DFT results

Crystal  Space group  System  measured  Method  Remark  Result
La₄Pd₂Sn₅  C2/m  -  -  DFT (r2SCAN)  -  N(EF) 0.50 per eV per atom
MgNi₄Al₃  R-3m  -  -  DFT (r2SCAN)  -  number of 3d electrons per nickel atom in filled states 9.0; centre of gravity of the occupied Ni 3d states with respect to the Fermi energy -2.19 eV; number of 3p electrons per aluminum atom in filled states 2.6; centre of gravity of the occupied Al 3p states with respect to the Fermi energy -4.14 eV
In4GaAs3Sb2  R3m  +1% biaxial strain in the (11-20) plane  -  SOGGA  -  volume 30 A^3/atom
Ac₄ThP₅  I4/m  -  -  r²SCAN+rVV10  -  optical absorption per unit volume of a small spherical particle in water between 400 and 700 nm 10 μm²/μm³; optical absorption per unit volume of a small spherical particle in water between 700 and 1350 nm 3.5 μm²/μm³
pyrite-type GeN2  Pa-3  -3% uniaxial strain along [111]  -  DFT (r2SCAN)  doubtful  hole effective mass (harmonic mean over directions) 0.493 m0
InTe  Fm-3m  -  InTe (I4/mcm): formation enthalpy -71.2 kJ/mol (298.15 K, direct synthesis in a calorimetric bomb)  r²SCAN, corrected for spin-orbit coupling  -  E_form -0.4 eV atom⁻¹
V₂SiMoC₄  P3m1  ε_biax = -1.5% in the (0001) plane  -  SCAN  -  volume 11 A^3/atom
CoGa  P-31m  -  -  DFT (r2SCAN)  the magnetic order is undecided  maximum on-site magnetic moment 2.11 μ_B; saturation magnetisation μ_0M_s 0.19 T; abs(P(EF)) 8 %; E(lowest non-FM order) − E(FM) 0.0 meV per magnetic atom
stannite-type Cu₂CdGeTe₄  -  bismuth atom occupying a tellurium lattice site, 1-in-16 replacement  -  PET-OMAD-S (machine-learned potential)  -  substitution energy E_sub 1.0 eV
Tl₂Hg₅Te₈  I-4m2  temperature: 300  -  hybrid DFT (HSE06)  k-mesh untested  largest eigenvalue of the κl tensor at room temperature (HSE06 + BTE) 0.70 W/(m K); orientation-averaged phonon thermal conductivity at room temperature excluding phonon-isotope scattering (BTE with the HSE06 hybrid functional) 0.69 W/(m K); lattice thermal conductivity κa at room temperature (Boltzmann transport, HSE06 hybrid functional) 0.70 W/(m K); lattice thermal conductivity along the b axis at room temperature from the Boltzmann transport equation with HSE06 0.70 W/(m K); HSE06 κph(300 K) along the crystallographic c axis from the Peierls–Boltzmann equation 0.67 W/(m K)
Nb2Ru5B2Sb  P4/mbm  -  -  DFT (r2SCAN)  -  real part of the dielectric function at 633 nm 19; absorptive part ε2 of the complex permittivity for 633 nm light 28
Mn₆ZnGeN₂  Pmmn  -  -  DFT (r2SCAN)  -  E_form -0.4 eV atom⁻¹